DFT results

PBEsol+DMFT at 600 K, paramagnetic run on CrMgO₂ (space group C2/m), double counting: following, kelvin: 600 finished: calculated energy gap of the paramagnetic state from dynamical mean-field theory = 2.6 eV, maximum persistent local magnetic moment along one axis in the paramagnetic state (DMFT) = 3.8 μ_B, largest equal-time local moment along one axis in DMFT = 3.91 μ_B
PBEsol+DMFT at 600 K, paramagnetic run on Li2FeTe2 (space group Ibam), double counting: following, kelvin: 600 finished: calculated energy gap of the paramagnetic state from dynamical mean-field theory = 0.5 eV, maximum persistent local magnetic moment along one axis in the paramagnetic state (DMFT) = 3.7 μ_B, largest equal-time local moment along one axis in DMFT = 3.76 μ_B
PBEsol+DMFT at 600 K, paramagnetic run on CrKS₂ (space group R-3m), double counting: following, kelvin: 600 finished: calculated energy gap of the paramagnetic state from dynamical mean-field theory = 1.6 eV, maximum persistent local magnetic moment along one axis in the paramagnetic state (DMFT) = 3.1 μ_B, largest equal-time local moment along one axis in DMFT = 3.34 μ_B
PBEsol+DMFT at 600 K, paramagnetic run on Mn₃B₂O₆ (space group C2/m), double counting: following, kelvin: 600 finished: calculated energy gap of the paramagnetic state from dynamical mean-field theory = 4.2 eV, maximum persistent local magnetic moment along one axis in the paramagnetic state (DMFT) = 4.9 μ_B, largest equal-time local moment along one axis in DMFT = 4.88 μ_B
PBEsol+DMFT at 600 K, paramagnetic run on MnCaO₂ (space group Pmmn), double counting: following, kelvin: 600 finished: calculated energy gap of the paramagnetic state from dynamical mean-field theory = 4.2 eV, maximum persistent local magnetic moment along one axis in the paramagnetic state (DMFT) = 4.9 μ_B, largest equal-time local moment along one axis in DMFT = 4.87 μ_B
PBEsol+DMFT at 600 K, paramagnetic run on MnWO4 (space group F-43m), double counting: following, kelvin: 600 finished: calculated energy gap of the paramagnetic state from dynamical mean-field theory = 4.4 eV, maximum persistent local magnetic moment along one axis in the paramagnetic state (DMFT) = 4.8 μ_B, largest equal-time local moment along one axis in DMFT = 4.82 μ_B
PBEsol+DMFT at 600 K, paramagnetic run on CdMnIn4S8 (space group R3m), double counting: following, kelvin: 600 finished: calculated energy gap of the paramagnetic state from dynamical mean-field theory = 0.5 eV, maximum persistent local magnetic moment along one axis in the paramagnetic state (DMFT) = 4.7 μ_B, largest equal-time local moment along one axis in DMFT = 4.77 μ_B
PBEsol+DMFT at 600 K, paramagnetic run on AlCrCl6 (space group R3), double counting: following, kelvin: 600 finished: calculated energy gap of the paramagnetic state from dynamical mean-field theory = 2.1 eV, maximum persistent local magnetic moment along one axis in the paramagnetic state (DMFT) = 3.1 μ_B, largest equal-time local moment along one axis in DMFT = 3.23 μ_B
PBEsol+DMFT at 600 K, paramagnetic run on MnMg₂O₃ (space group P-3m1), double counting: following, kelvin: 600 finished: calculated energy gap of the paramagnetic state from dynamical mean-field theory = 4.5 eV, maximum persistent local magnetic moment along one axis in the paramagnetic state (DMFT) = 4.8 μ_B, largest equal-time local moment along one axis in DMFT = 4.85 μ_B
PBEsol+DMFT at 600 K, paramagnetic run on NiLiO₂ (space group C2/m), double counting: following, kelvin: 600 finished: calculated energy gap of the paramagnetic state from dynamical mean-field theory = 0.0 eV, maximum persistent local magnetic moment along one axis in the paramagnetic state (DMFT) = 1.0 μ_B, largest equal-time local moment along one axis in DMFT = 1.34 μ_B [experimental value: NiLiO2 (R-3m): band gap 0.4 eV (powder)]
PBEsol+DMFT at 600 K, paramagnetic run on ThCrO₄ (space group I4₁/amd), double counting: following, kelvin: 600 finished: calculated energy gap of the paramagnetic state from dynamical mean-field theory = 1.2 eV, maximum persistent local magnetic moment along one axis in the paramagnetic state (DMFT) = 1.9 μ_B, largest equal-time local moment along one axis in DMFT = 2.23 μ_B
PBEsol+DMFT at 600 K, paramagnetic run on GaIn₂MnO₆ (space group P-6m2), double counting: following, kelvin: 600 finished: calculated energy gap of the paramagnetic state from dynamical mean-field theory = 0.9 eV, largest equal-time local moment along one axis in DMFT = 3.92 μ_B
PBEsol+DMFT at 600 K, paramagnetic run on Fe₃O₄ (space group Imma), double counting: following, kelvin: 600 (remark: probably too wide) finished: calculated energy gap of the paramagnetic state from dynamical mean-field theory = 4.0 eV
PBEsol+DMFT at 600 K, paramagnetic run on V₂MnO₄ (space group Fd-3m), double counting: following, kelvin: 600 finished: calculated energy gap of the paramagnetic state from dynamical mean-field theory = 0.8 eV, maximum persistent local magnetic moment along one axis in the paramagnetic state (DMFT) = 4.8 μ_B, largest equal-time local moment along one axis in DMFT = 4.82 μ_B
PBEsol+DMFT at 600 K, paramagnetic run on Na2CoS2 (space group Ibam), double counting: following, kelvin: 600 finished: calculated energy gap of the paramagnetic state from dynamical mean-field theory = 2.1 eV, maximum persistent local magnetic moment along one axis in the paramagnetic state (DMFT) = 2.7 μ_B, largest equal-time local moment along one axis in DMFT = 2.79 μ_B
PBEsol+DMFT at 600 K, paramagnetic run on FeCl₂ (space group P4₂/nmc), double counting: following, kelvin: 600 finished: calculated energy gap of the paramagnetic state from dynamical mean-field theory = 3.5 eV, maximum persistent local magnetic moment along one axis in the paramagnetic state (DMFT) = 3.9 μ_B, largest equal-time local moment along one axis in DMFT = 3.88 μ_B